Calculated properties

[DFT-r2SCAN] potassium iron selenide KFeSe2 (No. 15), biaxially strained by +1% in the (001) plane: volume per atom = 28.6 Å³ per atom
[CHGNet 0.3.0 (machine-learned potential)] Rh-Co compound RhCo (No. 166), under uniaxial strain of +1% in the [11-20] direction: volume per atom = 12.7 Å³ per atom
[DFT-r2SCAN] B2 FeV: volume per atom = 12.6 Å³ per atom; vs measured: volume = 12.32 Å³/atom (diffraction)
[PBEsol+SOC] Ti-Nb compound TiNb (No. 221): volume per atom = 16.8 Å³ per atom